Q: What does MACE-MPA-0 (machine-learned potential) give for TiTaCoAl3 (Amm2, orthorhombic)?
A: The incompressibility is 151 GPa.

Task: estimate the GGA-PBE result for Fe2TaSi (Fm-3m, cubic).
Answer: incompressibility 234 GPa

Task: estimate the r²SCAN result for W4Nb (R-3m, rhombohedral).
Answer: incompressibility 289 GPa

Q: What does r²SCAN+rVV10 give for Rb2Sn2O5 (C2/m)?
A: The incompressibility is 59 GPa.

Task: estimate the GGA-PBEsol result for CaGaSiH (P3m1, trigonal).
Answer: incompressibility 59 GPa

Task: estimate the GGA-PBE result for Hf2OS (P63/mmc).
Answer: incompressibility 169 GPa

Task: estimate the GGA-PBE result for YRu3B2 (P6/mmm).
Answer: incompressibility 224 GPa

Task: estimate the PET-OMat-S (machine-learned potential) result for TaVN2 (P-6m2, hexagonal).
Answer: incompressibility 321 GPa

Task: estimate the r²SCAN result for Ni6Cd2CN (P4/mmm, tetragonal).
Answer: incompressibility 203 GPa

Q: What does GGA-PBEsol give for TiNbC (R3m, rhombohedral)?
A: The incompressibility is 184 GPa.

Q: What does GGA-PBEsol give for TaVW2 (P4/mmm, tetragonal)?
A: The incompressibility is 261 GPa.

Q: What does r²SCAN give for Li2YbO2 (P-3m1, trigonal)?
A: The incompressibility is 103 GPa.

Q: What does GGA-PBEsol give for TiSi2C3 (I-4m2, tetragonal) ((001) plane strained biaxially by +2%)?
A: The incompressibility is 183 GPa.

Q: What does r²SCAN give for ScMgAg (P-62m, hexagonal)?
A: The incompressibility is 69 GPa.

Q: What does GGA-PBEsol give for MgZn3Te4 (P-43m, cubic)?
A: The incompressibility is 47 GPa.

Task: estimate the GGA-PBEsol result for antifluorite Mg2Si ((001) plane strained biaxially by -1.6%).
Answer: incompressibility 63 GPa
In experiments on unstrained Mg2Si (Fm-3m), the bulk modulus is 55 GPa.

Task: estimate the r²SCAN+rVV10 result for half-Heusler NbRuSb (F-43m).
Answer: incompressibility 187 GPa

Task: estimate the LDA result for rock-salt SrS.
Answer: incompressibility 59 GPa
Experiment gives it a bulk modulus of 58 GPa (powder).

Q: What does r²SCAN give for LuZrNi2 (Amm2)?
A: The incompressibility is 116 GPa.

Q: What does PET-OMat-S (machine-learned potential) give for YIn2N3 (C2/c, monoclinic)?
A: The incompressibility is 160 GPa.

Task: estimate the GGA-PBE result for TmAu3In2 (P-3m1).
Answer: incompressibility 83 GPa

Task: estimate the PET-OMAD-S (machine-learned potential) result for AlB2-type ZrB2 (P6/mmm).
Answer: incompressibility 221 GPa
Experiment gives ZrB2 (P6/mmm) a bulk modulus of 218 GPa.

Task: estimate the PET-OMAD-S (machine-learned potential) result for stishovite (SiO2).
Answer: incompressibility 281 GPa
Measurements on it find a bulk modulus of 302 GPa (stishovite (rutile type), single crystal, isothermal, pressure derivative 2.60).

Q: What does r²SCAN+rVV10 give for TlAuSe (P63/mmc)?
A: The incompressibility is 49 GPa.

Task: estimate the PET-OMat-S (machine-learned potential) result for CdZn2SSe2 (I-4m2, tetragonal).
Answer: incompressibility 54 GPa

Task: estimate the r²SCAN result for VMo2Si6 (I4/mmm, tetragonal) (spin-unpolarized).
Answer: incompressibility 208 GPa

Q: What does PET-OMAD-S (machine-learned potential) give for elpasolite Cs2NaInF6?
A: The incompressibility is 37 GPa.

Task: estimate the Stillinger-Weber (force field) result for Hg2SSe (Cc, monoclinic).
Answer: incompressibility 59 GPa

Task: estimate the r²SCAN result for CuAu-ordered Ga2PAs (P-4m2).
Answer: incompressibility 80 GPa

Task: estimate the PET-OMAD-S (machine-learned potential) result for A15 V3Sn (Pm-3n, cubic).
Answer: incompressibility 164 GPa

Task: estimate the r²SCAN result for Ag2AuIn5Bi (Ima2, orthorhombic).
Answer: incompressibility 61 GPa

Q: What does r²SCAN+rVV10 give for AgBiPo2 (Pnma, orthorhombic)?
A: The incompressibility is 49 GPa.